ScP2H5O9 (P21/c, Z = 4, 173 K, diffraction) | measured | volume of the unit cell 688.3 Å³
InCuO2 (R-3m, hexagonal axes, Z = 3, diffraction) | measured | volume of the unit cell 163.2 Å³
Cu3Ag5P4HO16 (C2/c, 116 atoms per cell, 293 K, diffraction) | measured | volume of the unit cell 1382 Å³
NaFeO2 (Pna21, 16 atoms per cell, diffraction) | measured | volume of the unit cell 217.6 Å³
LiGdCl4 (I41/a, Z = 4, diffraction) | measured | volume of the unit cell 549.8 Å³
SrPd2Ge2 (I4/mmm, 10 atoms per cell, X-ray diffraction) | measured | volume of the unit cell 196.8 Å³
PuB2 (P6/mmm, Z = 1, diffraction) | measured | volume of the unit cell 34.15 Å³
CaSiN2 (Pbca, Z = 16, 150 K, diffraction) | measured | volume of the unit cell 775.1 Å³
In6WO12 (rhombohedral, R-3, hexagonal axes, 57 atoms per cell, powder, X-ray diffraction) | measured | volume of the unit cell 696 Å³
WO3 (P21/c, 32 atoms per cell, diffraction) | measured | volume of the unit cell 423.7 Å³
Cu2CdSnSe4 (I-42m, 16 atoms per cell, 295 K, powder XRD) | measured | volume of the unit cell 386.4 Å³
SiH11C4Cl (Pna21, Z = 4, 160 K, diffraction) | measured | volume of the unit cell 744.4 Å³
YbPt2B (hexagonal CePt2B-type, P6222, Z = 3, powder X-ray diffraction) | measured | volume of the unit cell 187.8 Å³
Li (bcc, Im-3m, 2 atoms per cell) | measured | volume of the unit cell 41.78 Å³
Zr2Si (I4/mcm, Z = 4, diffraction) | measured | volume of the unit cell 232.7 Å³
Cs2NaCrF6 (Cs2NaCrF6 type, R-3m, hexagonal axes, 60 atoms per cell) | measured | volume of the unit cell 1024 Å³
CoSc (CsCl type, Pm-3m, 2 atoms per cell) | measured | volume of the unit cell 31.05 Å³
Gd2InGe2 (P4/mbm, 10 atoms per cell, single crystal, 120 K, single-crystal X-ray diffraction) | measured | volume of the unit cell 227.8 Å³
TiN (Fm-3m, 8 atoms per cell, 298 K, powder XRD) | measured | volume of the unit cell 76.55 Å³
CaAl2Si2H4O10 (Cmcm, 76 atoms per cell, diffraction) | measured | volume of the unit cell 676.6 Å³
Ba2InSbSe5 (Cmc21, 36 atoms per cell, 153 K, X-ray diffraction) | measured | volume of the unit cell 1064 Å³
Ni18Bi3AsS16 (I4/mmm, 76 atoms per cell, diffraction) | measured | volume of the unit cell 1140 Å³
Mn3RhN (Pm-3m, 5 atoms per cell, diffraction) | measured | volume of the unit cell 60.97 Å³
GdMn2 (C15, Fd-3m, 24 atoms per cell) | measured | volume of the unit cell 463.7 Å³